By experiment, one obtains for NaCuO (I4/mmm, 24 atoms per cell, diffraction) a cell volume of 367.4 Å³.
Measurements on SnTe (fcc, Fm-3m, Z = 4, 298 K) yield a cell volume of 251.6 Å³.
Measurements on Ta (bcc, Im-3m, 2 atoms per cell, bulk) yield a cell volume of 35.94 Å³.
By experiment, one obtains for CaZnF4 (scheelite type, I41/a, Z = 4) a cell volume of 312 Å³.
By experiment, one obtains for SmOCl (PbFCl type, P4/nmm, Z = 2) a cell volume of 106.6 Å³.
Measurements on CdH8C4S4N6 (P-1, Z = 1, 293 K, diffraction) yield a cell volume of 301.3 Å³.
Measurements on RbPH2O2 (Pnma, 24 atoms per cell, 298 K, diffraction) yield a cell volume of 385.1 Å³.
Measurements on B3N3Cl6 (R3, hexagonal axes, Z = 3) yield a cell volume of 697.2 Å³.
Measurements on ErH2 (β, Fm-3m, 12 atoms per cell) yield a cell volume of 134.7 Å³.
By experiment, one obtains for Sb2OsC4O4F12 (Pna21, 92 atoms per cell, 203 K, diffraction) a cell volume of 1448 Å³.
Measurements on BaAgBi (P63/mmc, 6 atoms per cell, diffraction) yield a cell volume of 194.3 Å³.
Measurements on Hg2Co2F6S (pyrochlore, Fd-3m, Z = 8) yield a cell volume of 1262 Å³.
Measurements on Co2FeSi (L2_1 Heusler, Fm-3m, Z = 4, powder X-ray diffraction) yield a cell volume of 179.4 Å³.
Measurements on CaC2 (Pn-3m, Z = 4, diffraction) yield a cell volume of 188.1 Å³.
Measurements on USi3 (Cu3Au type, Pm-3m, Z = 1) yield a cell volume of 65.69 Å³.
By experiment, one obtains for C6H12O3N2 (P-1, 46 atoms per cell, diffraction) a cell volume of 393.2 Å³.
Measurements on GaFeCo2 (Fm-3m, 16 atoms per cell, diffraction) yield a cell volume of 188.8 Å³.
By experiment, one obtains for Al2O3 (sapphire, R-3c, hexagonal axes, Z = 6, 293 K) a cell volume of 255.3 Å³.
Measurements on ErCuSi (P63/mmc, Z = 2, diffraction) yield a cell volume of 107.8 Å³.
By experiment, one obtains for ErMn6Sn6 (P6/mmm, Z = 1) a cell volume of 237.7 Å³.
By experiment, one obtains for C3H5O2N7 (Cc, 68 atoms per cell, 173 K, diffraction) a cell volume of 663.1 Å³.
By experiment, one obtains for TmCu2In (MnCu2Al type, Fm-3m, Z = 4) a cell volume of 279.6 Å³.
By experiment, one obtains for ZrV2 (C15, Fd-3m, 24 atoms per cell) a cell volume of 413.5 Å³.
By experiment, one obtains for LiCdCrF6 (LiCaAlF6 type, P-31c, 18 atoms per cell) a cell volume of 212.7 Å³.
Measurements on H2O (ice IX, P41212, Z = 12, 110 K, data reduced to 1 atm) yield a cell volume of 309.4 Å³.
Measurements on PtSe2 (trigonal, C6, P-3m1, Z = 1) yield a cell volume of 60.8 Å³.
By experiment, one obtains for C7H7ClO4 (P-1, 38 atoms per cell, 120 K, diffraction) a cell volume of 393.7 Å³.
Measurements on V (bcc, Im-3m, 2 atoms per cell, 293 K) yield a cell volume of 27.74 Å³.
By experiment, one obtains for Th3P4 (Th3P4 type (cI28), I-43d, 28 atoms per cell) a cell volume of 639.8 Å³.
By experiment, one obtains for EuPo (Fm-3m, Z = 4) a cell volume of 303.5 Å³.
Measurements on Ni3P (I-4, Z = 8, powder X-ray diffraction) yield a cell volume of 351.8 Å³.
By experiment, one obtains for MgGa2O4 (alloy, Fd-3m, Z = 8, diffraction) a cell volume of 567.7 Å³.